Calculated properties

G0W0 from r²SCAN gives trigonal SnAsBr (P-3m1, no. 164) (start: r²SCAN) a minimum direct G0W0 band gap (r2SCAN starting point) of 1.78 eV and a minimum direct gap minus fundamental gap from G0W0 on top of r2SCAN of 0.00 eV.
G0W0 from r²SCAN gives SbI3 (Cc) (start: r²SCAN) a minimum direct G0W0 band gap (r2SCAN starting point) of 2.50 eV and a minimum direct gap minus fundamental gap from G0W0 on top of r2SCAN of 0.00 eV. When SbI3 (R-3) is measured, the band gap is 2.2 eV.
G0W0 from r²SCAN predicts that half-Heusler SnPdTi (F-43m, no. 216) (start: r²SCAN) has a minimum direct G0W0 band gap (r2SCAN starting point) of 1.39 eV.
G0W0 from r²SCAN gives xenotime yttrium orthophosphate (I41/amd, no. 141) a minimum direct G0W0 band gap (r2SCAN starting point) of 9.31 eV and a minimum direct gap minus fundamental gap from G0W0 on top of r2SCAN of 0.05 eV. Experimentally, YPO4 (I41/amd) has a band gap of 8.1 eV.
G0W0 from r²SCAN predicts that monoclinic GaRbSe2 (C2/c, no. 15) (start: r²SCAN) has a minimum direct G0W0 band gap (r2SCAN starting point) of 4.15 eV and a minimum direct gap minus fundamental gap from G0W0 on top of r2SCAN of 0.04 eV.
G0W0 from r²SCAN predicts that rhombohedral SnSr3Se4 (R-3m, no. 166) (start: r²SCAN) has a minimum direct G0W0 band gap (r2SCAN starting point) of 2.52 eV and a minimum direct gap minus fundamental gap from G0W0 on top of r2SCAN of 0.00 eV.
G0W0 from r²SCAN gives trigonal InTeI (P3m1, no. 156) (start: r²SCAN) a minimum direct G0W0 band gap (r2SCAN starting point) of 2.35 eV and a minimum direct gap minus fundamental gap from G0W0 on top of r2SCAN of 0.00 eV.
G0W0 from r²SCAN predicts that alpha-rhodium sesquioxide has a minimum direct G0W0 band gap (r2SCAN starting point) of 1.78 eV and a minimum direct gap minus fundamental gap from G0W0 on top of r2SCAN of 0.17 eV. Experimentally, Rh2O3 (III, Pbca) has a band gap of 1.2 eV.
G0W0 from r²SCAN predicts that Ba2CdAs2 (Cmc21) (start: r²SCAN) has a minimum direct G0W0 band gap (r2SCAN starting point) of 1.17 eV and a minimum direct gap minus fundamental gap from G0W0 on top of r2SCAN of 0.00 eV.
G0W0 from r²SCAN predicts that tetragonal sodium lanthanum oxide (I41/amd, no. 141) has a minimum direct G0W0 band gap (r2SCAN starting point) of 5.19 eV and a minimum direct gap minus fundamental gap from G0W0 on top of r2SCAN of 0.00 eV.
G0W0 from r²SCAN predicts that rhombohedral PbRaBr4 (R-3m, no. 166) (start: r²SCAN) has a minimum direct G0W0 band gap (r2SCAN starting point) of 5.63 eV and a minimum direct gap minus fundamental gap from G0W0 on top of r2SCAN of 0.15 eV.
G0W0 from r²SCAN predicts that Cs5IBr4 (C2/m) (start: r²SCAN) has a minimum direct G0W0 band gap (r2SCAN starting point) of 6.91 eV and a minimum direct gap minus fundamental gap from G0W0 on top of r2SCAN of 0.00 eV.
G0W0 from r²SCAN predicts that β-lithium antimonide (start: r²SCAN) has a minimum direct G0W0 band gap (r2SCAN starting point) of 3.41 eV and a minimum direct gap minus fundamental gap from G0W0 on top of r2SCAN of 1.77 eV. In experiments on Li3Sb (Fm-3m), the smallest direct gap is 3.1 eV (film, optical).
G0W0 from r²SCAN predicts that triclinic ordered In0.5Ga1.5Se3 (P1, no. 1) has a minimum direct G0W0 band gap (r2SCAN starting point) of 2.14 eV and a minimum direct gap minus fundamental gap from G0W0 on top of r2SCAN of 0.00 eV.
G0W0 from r²SCAN predicts that tetragonal LaRbTe4 (P4/nbm, no. 125) (start: r²SCAN) has a minimum direct G0W0 band gap (r2SCAN starting point) of 1.94 eV and a minimum direct gap minus fundamental gap from G0W0 on top of r2SCAN of 0.66 eV.
G0W0 from r²SCAN predicts that orthorhombic Ta2MgS4 (Pnnm, no. 58) (start: r²SCAN) has a minimum direct G0W0 band gap (r2SCAN starting point) of 1.45 eV and a minimum direct gap minus fundamental gap from G0W0 on top of r2SCAN of 0.49 eV.